InS in R-3m
functional: r2SCAN+rVV10
atomic volume: 23.4 Å3/atom
measured: InS (Pnnm): volume = 23.29 Å³/atom (diffraction)

alpha-P2Zn3
functional: r2SCAN meta-GGA
D_calc: 4.69 g/cm³
energy above the convex hull of competing phases: -73 meV/atom
cohesion energy: 2.51 eV atom⁻¹
measured: density = 4.55 g/cm³ (tetragonal, 286 K)